Calculated properties

PBEsol+DMFT predicts that La3Ni2S6 (space group I4/mmm) (+1.2% biaxial strain in the (001) plane) has a Sommerfeld coefficient γ of 49.64 mJ/(mol K²).

a learned potential, harmonic, at constant volume, on a structure that the potential relaxed and DFT didn't gives LaTaO4 (space group C2/c) a harmonic heat capacity at 298 K by a learned potential of 115.2 J/(mol K).

r2SCAN meta-GGA gives VGe (space group Cmcm) a ΔE_hull of 95 meV atom⁻¹, a crystal binding energy relative to isolated atoms of 4.52 eV per atom, a D(EF) of 0.42 per eV per atom, an unenhanced Sommerfeld coefficient γ of 1.96 mJ/(mol K²) and a density ρ of 6.95 g/cm³.

r2SCAN, harmonic, at constant volume gives DyPdCd2 (space group Cmcm) a r²SCAN-calculated harmonic lattice heat capacity Cv at 298 K of 97.6 J/(mol K).

PBEsol+DMFT predicts that Ta2WCo (space group Fm-3m) (on the lattice of Ta2WRu) has a Sommerfeld coefficient γ of 20.764 mJ/(mol K²).

r2SCAN meta-GGA gives CuTe (space group C2/m) a ΔE_hull of 17 meV atom⁻¹, a crystal binding energy relative to isolated atoms of 3.16 eV per atom, a D(EF) of 0.52 per eV per atom, an unenhanced Sommerfeld coefficient γ of 2.44 mJ/(mol K²), a density ρ of 6.80 g/cm³ and a formation energy with SOC of -0.073 eV per atom. Experimentally, CuTe (Pmmn) has a cohesive energy of 578 kJ/mol (heats of formation) and a formation enthalpy of -23.6 kJ/mol (powder, 298 K, emf). Experimentally, CuTe (orthorhombic, Pmmn) has a density of 7.09 g/cm³ (298 K).

PBEsol, quasi-harmonic to first order, at constant pressure, with the electrons' part, if any gives YCoC (space group P42/mmc) an isobaric heat capacity Cp at room temperature (PBEsol) of 61.5 J/(mol K).

r2SCAN meta-GGA predicts that Sc2CuGa (space group P4/mmm) has a ΔE_hull of 19 meV atom⁻¹, a crystal binding energy relative to isolated atoms of 4.18 eV per atom, a D(EF) of 0.58 per eV per atom, an unenhanced Sommerfeld coefficient γ of 5.52 mJ/(mol K²) and a density ρ of 5.19 g/cm³.

r2SCAN+rVV10 gives Ruddlesden-Popper Ba3Zr2S7 (space group P42/mnm) a constant-volume heat capacity at 50 K of 107 J/(mol K), a constant-volume heat capacity at 100 K of 194 J/(mol K), a constant-volume heat capacity at 200 K of 259 J/(mol K), a constant-volume heat capacity at 298 K of 280 J/(mol K), a constant-volume heat capacity at 600 K of 294 J/(mol K) and a constant-volume heat capacity at 1000 K of 298 J/(mol K).

a learned potential, harmonic, at constant volume, without any electrons' part, on a structure that the potential relaxed and DFT didn't predicts that Sc4TiN5 (space group I4/mmm) has a harmonic heat capacity at 298 K by a learned potential of 183 J/(mol K).

r2SCAN+U predicts that BiCu2F8 (space group I222) has a D(EF) of 0.11 per eV per atom, an unenhanced Sommerfeld coefficient γ of 3.0 mJ/(mol K²), a density ρ of 5.63 g/cm³ and a formation energy with SOC of -1.925 eV per atom.

r2SCAN meta-GGA predicts that Ba6Mg2In (space group Fmmm) has a ΔE_hull of 15 meV atom⁻¹, a crystal binding energy relative to isolated atoms of 2.18 eV per atom, a D(EF) of 0.88 per eV per atom, an unenhanced Sommerfeld coefficient γ of 18.72 mJ/(mol K²) and a density ρ of 3.67 g/cm³.

r2SCAN+U predicts that NaCrF4 (space group P21/c) has a vib. entropy (50 K) of 9.6 J/(mol K), a vib. entropy (100 K) of 36.0 J/(mol K), a vib. entropy (200 K) of 91.8 J/(mol K), a vib. entropy (298 K) of 137.4 J/(mol K), a vib. entropy (600 K) of 231.6 J/(mol K) and a vib. entropy (1000 K) of 305.4 J/(mol K).

r2SCAN+rVV10 gives Y5Bi4Sb (space group I4/m) a ΔE_hull of 2 meV atom⁻¹, a crystal binding energy relative to isolated atoms of 4.66 eV per atom, a D(EF) of 0.12 per eV per atom, an unenhanced Sommerfeld coefficient γ of 2.8 mJ/(mol K²), a density ρ of 7.55 g/cm³ and a formation energy with SOC of -1.179 eV per atom.

r2SCAN meta-GGA predicts that BaNi6P2 (space group P4/mmm) has a ΔE_hull of 91 meV atom⁻¹, a crystal binding energy relative to isolated atoms of 4.54 eV per atom, a D(EF) of 0.90 per eV per atom, an unenhanced Sommerfeld coefficient γ of 18.99 mJ/(mol K²) and a density ρ of 6.86 g/cm³.

PBEsol+DMFT predicts that CrB3 (space group R-3m) has a Sommerfeld coefficient γ of 0.364 mJ/(mol K²).

r2SCAN meta-GGA gives Mg2Rh3Al5 (space group C2/c) a ΔE_hull of 97 meV atom⁻¹, a crystal binding energy relative to isolated atoms of 4.43 eV per atom, a D(EF) of 0.36 per eV per atom, an unenhanced Sommerfeld coefficient γ of 8.5 mJ/(mol K²) and a density ρ of 5.30 g/cm³.

r2SCAN+rVV10 gives RbNdS2 (space group R-3m) a constant-volume heat capacity at 50 K of 34.8 J/(mol K), a constant-volume heat capacity at 100 K of 66.8 J/(mol K), a constant-volume heat capacity at 200 K of 88.8 J/(mol K), a constant-volume heat capacity at 298 K of 94.4 J/(mol K), a constant-volume heat capacity at 600 K of 98.4 J/(mol K) and a constant-volume heat capacity at 1000 K of 99.2 J/(mol K).

r2SCAN meta-GGA gives K2PdO2 (space group Immm) a constant-volume heat capacity at 50 K of 28.0 J/(mol K), a constant-volume heat capacity at 100 K of 63.0 J/(mol K), a constant-volume heat capacity at 200 K of 95.0 J/(mol K), a constant-volume heat capacity at 298 K of 108.5 J/(mol K), a constant-volume heat capacity at 600 K of 120.0 J/(mol K) and a constant-volume heat capacity at 1000 K of 123.0 J/(mol K).

PBEsol+DMFT gives ordered Zr0.5Ti0.5Se2 (space group P2/m) (-3% uniaxial strain along [010], other dimensions held) a Sommerfeld coefficient γ of 0.822 mJ/(mol K²).

r2SCAN meta-GGA predicts that Zr2NiZn3 (space group P63/mmc) has a ΔE_hull of 59 meV atom⁻¹, a crystal binding energy relative to isolated atoms of 3.76 eV per atom, a D(EF) of 0.76 per eV per atom, an unenhanced Sommerfeld coefficient γ of 10.80 mJ/(mol K²) and a density ρ of 7.65 g/cm³.

r2SCAN meta-GGA gives CaLaGe2 (space group Amm2) a ΔE_hull of 44 meV atom⁻¹, a crystal binding energy relative to isolated atoms of 4.27 eV per atom, a D(EF) of 0.65 per eV per atom, an unenhanced Sommerfeld coefficient γ of 6.16 mJ/(mol K²) and a density ρ of 5.21 g/cm³.

r2SCAN meta-GGA gives Ce4N2SCl (space group P2/m) a ΔE_hull of 20 meV atom⁻¹, a crystal binding energy relative to isolated atoms of 5.62 eV per atom, a D(EF) of 0.81 per eV per atom, an unenhanced Sommerfeld coefficient γ of 15.36 mJ/(mol K²) and a density ρ of 6.69 g/cm³.

r2SCAN meta-GGA predicts that ScMn2Al5 (space group I4/mmm) has a ΔE_hull of 15 meV atom⁻¹, a crystal binding energy relative to isolated atoms of 3.94 eV per atom, a D(EF) of 0.35 per eV per atom, an unenhanced Sommerfeld coefficient γ of 6.56 mJ/(mol K²) and a density ρ of 3.89 g/cm³.

r2SCAN meta-GGA predicts that Ca2ScNbO6 (space group P21/c) has a vib. entropy (50 K) of 7 J/(mol K), a vib. entropy (100 K) of 40 J/(mol K), a vib. entropy (200 K) of 121 J/(mol K), a vib. entropy (298 K) of 192 J/(mol K), a vib. entropy (600 K) of 344 J/(mol K) and a vib. entropy (1000 K) of 466 J/(mol K).

r2SCAN meta-GGA gives TaGa (space group Cmcm) a ΔE_hull of 52 meV atom⁻¹, a crystal binding energy relative to isolated atoms of 5.67 eV per atom, a D(EF) of 0.21 per eV per atom, an unenhanced Sommerfeld coefficient γ of 1.00 mJ/(mol K²), a density ρ of 12.87 g/cm³ and a formation energy with SOC of -0.280 eV per atom.

r2SCAN meta-GGA predicts that MgAlB14 (space group Imma) has a constant-volume heat capacity at 50 K of 8 J/(mol K), a constant-volume heat capacity at 100 K of 35 J/(mol K), a constant-volume heat capacity at 200 K of 118 J/(mol K), a constant-volume heat capacity at 298 K of 202 J/(mol K), a constant-volume heat capacity at 600 K of 326 J/(mol K) and a constant-volume heat capacity at 1000 K of 370 J/(mol K).

r2SCAN meta-GGA gives Nd4Si2O7Se3 (space group I41/amd) a vib. entropy (50 K) of 38 J/(mol K), a vib. entropy (100 K) of 125 J/(mol K), a vib. entropy (200 K) of 277 J/(mol K), a vib. entropy (298 K) of 392 J/(mol K), a vib. entropy (600 K) of 632 J/(mol K) and a vib. entropy (1000 K) of 826 J/(mol K).

PBEsol+DMFT predicts that AgRhPt2Al4 (space group P4mm) has a Sommerfeld coefficient γ of 5.752 mJ/(mol K²).

r2SCAN meta-GGA gives CeCoSiN (space group P4/nmm) a ΔE_hull of 0.0 meV atom⁻¹, a crystal binding energy relative to isolated atoms of 5.69 eV per atom, a D(EF) of 0.48 per eV per atom, an unenhanced Sommerfeld coefficient γ of 4.56 mJ/(mol K²) and a density ρ of 7.04 g/cm³.

r2SCAN meta-GGA predicts that Ba2Mg4AgGe3 (space group P-4m2) has a ΔE_hull of 50 meV atom⁻¹, a crystal binding energy relative to isolated atoms of 3.01 eV per atom, a D(EF) of 0.20 per eV per atom, an unenhanced Sommerfeld coefficient γ of 4.8 mJ/(mol K²) and a density ρ of 4.62 g/cm³.

r2SCAN meta-GGA predicts that La2Pt4CuP3 (space group P-4m2) has a ΔE_hull of 99 meV atom⁻¹, a crystal binding energy relative to isolated atoms of 5.51 eV per atom, a D(EF) of 0.43 per eV per atom, an unenhanced Sommerfeld coefficient γ of 10.1 mJ/(mol K²), a density ρ of 11.26 g/cm³ and a formation energy with SOC of -1.029 eV per atom.